Mn2FeWO6 (space group P1)
functional: r2SCAN+U
energy above the ground-state hull: 33 meV atom⁻¹
mass per unit volume: 6.53 g/cm^3

ordered Hf0.25Zr0.75Sb (space group R3, no. 146)
functional: DFT (r2SCAN)
elastic constant C11: 190 GPa
elastic constant C12: 69.2 GPa
elastic constant C13: 76.8 GPa
elastic constant C33: 182 GPa
elastic constant C44: 70.0 GPa
elastic constant C14: 13.8 GPa

rock-salt CrN (space group Fm-3m)
functional: DFT (r2SCAN)
pressure coefficient of the highest-frequency mode: 4.1 cm-1/GPa
mode Grüneisen parameter of the highest-frequency phonon: 2.83
minimum Grüneisen coefficient of vibrational modes with wavenumbers of at least 50 cm-1: 2.83
bulk modulus: 266 GPa
observed: bulk modulus 257 GPa (powder, 300 K, synchrotron X-ray diffraction in a large-volume press)

KNiGa2(PO4)3·2H2O (space group C2/c, no. 15), (110) facet, terminated by O over H, a half layer of O and P, from the bulk band edges
functional: hybrid DFT (HSE06)
surface ionization energy: 8.55 eV

LaMgPt (space group P-62m, no. 189)
functional: DFT (r2SCAN)
g(EF): 0.79 per eV per atom

ordered MoSe0.25Te1.75 (space group Cm, no. 8)
functional: GW (G₀W₀@HSE06)
calculated Eg (direct): 1.420 eV

CoGe4 (space group I4/mmm, no. 139)
functional: DFT (r2SCAN)
average Bader volume per Co atom: 11.9 Å3
average Bader volume per Ge atom: 17.7 Å3

NiAs-type palladium antimonide
functional: PBEsol with spin–orbit coupling
high-energy cut-off of the phonon spectrum: 27 meV

V7Ge (space group Pm-3)
functional: DFT (r2SCAN)
R(450 nm): 55 %
R(550 nm): 62 %
R(633 nm): 63 %
R(650 nm): 63 %

CsMn4Cl9 (space group I41/a, no. 88)
functional: r2SCAN+U+rVV10
modulus of rigidity (G): 12.2 GPa
modulus of elasticity in tension: 31.1 GPa
Poisson's ratio: 0.28
mass per unit volume: 3.23 g/cm^3
bulk modulus under hydrostatic loading: 23.2 GPa
universal elastic anisotropy (AU): 0.36
observed: density 3.22 g/cm³ (X-ray density)

LaNiCuAl5 (space group Imm2, no. 44)
functional: DFT (r2SCAN)
elastic constant C11: 188 GPa
elastic constant C12: 66.4 GPa
elastic constant C13: 45.0 GPa
elastic constant C22: 192 GPa
elastic constant C23: 61.2 GPa
elastic constant C33: 176 GPa

Sr2PtCu (space group R3m, no. 160)
functional: r2SCAN+rVV10
principal EFG component Vzz at the Cu site: 6.41 ×10²¹ V/m²
quadrupole asymmetry parameter for copper: 0.00
magnitude of e²qQ/h at the Cu site: 34.1 MHz
highest nuclear quadrupole resonance frequency of copper: 17.1 MHz

Ca3MgIn12 (space group P4/mmm, no. 123)
functional: DFT (r2SCAN)
R(450 nm): 83 %
R(550 nm): 85 %
R(633 nm): 85 %
R(650 nm): 85 %

m-hafnium oxide, Nb on the Hf site (Nb(Hf))
functional: hybrid DFT (HSE06)
no-phonon line energy for hole trapping by the defect in charge state 0: 3.52 eV
relaxation energy for hole capture in charge state 0: 0.92 eV
mean phonon energy ħω for hole capture at q = 0: 79 meV
lower bound on the Huang–Rhys factor S for hole capture in charge state 0: 11.6
classical barrier height Eb for nonradiative h⁺ capture at q = 0: 1.84 eV
emission peak energy for radiative hole capture in charge state 0: 2.60 eV

KNi2P2 (space group C2/m)
functional: DFT (r2SCAN)
color coordinate L*: 74
a*: 1
b* coordinate in CIELAB colour space: 8
C* value in CIELAB color space: 8

InHBr (space group Immm, no. 71)
functional: DFT (PBEsol)
remark: without LO-TO splitting
highest-frequency Γ mode without LO–TO splitting: 4125 cm-1

monoclinic BiVO4(010)/monoclinic LuNbO4(010) heterointerface
functional: r2SCAN+rVV10 with HSE06 band edges
valence band offset of BiVO4 with respect to LuNbO4: 0.985 eV
conduction band offset of BiVO4 with respect to LuNbO4: -1.08 eV

Li2O (space group Fm-3m)
functional: r2SCAN+D3(BJ)
remark: without LO-TO splitting
highest-frequency Γ mode without LO–TO splitting: 565 cm-1
observed: highest zone-centre phonon 520 cm⁻¹ (antifluorite, powder, Raman spectroscopy)

ScCu (space group Pnma, no. 62)
functional: DFT (r2SCAN)
enthalpy of formation: -0.24 eV atom⁻¹

CaPtCuGa2 (space group I-4m2)
functional: DFT (r2SCAN)
ε1 at 633 nm: -12
ε″(633 nm): 8.7

Zr6InGa2N3 (space group C2/m, no. 12), with the lattice vectors of Zr6AlGa2N3
functional: HSEsol
calculated E_gap: 0.00 eV

PdNi4 (space group C2/m, no. 12), (100) facet, d_slab = 3.6 Å
functional: rMS-RPBEl
remark: doubtful: it includes the strain energy of another functional's geometry
surface energy: 2.01 J/m²

Ag2HgSiTe2Se2 (space group C2, no. 5)
functional: r2SCAN+rVV10
enthalpy of formation: -0.19 eV atom⁻¹

InCu5Sn2 (space group Pmm2, no. 25)
functional: SevenNet-l3i5 (machine-learned potential)
atomic volume: 16.6 Å^3/atom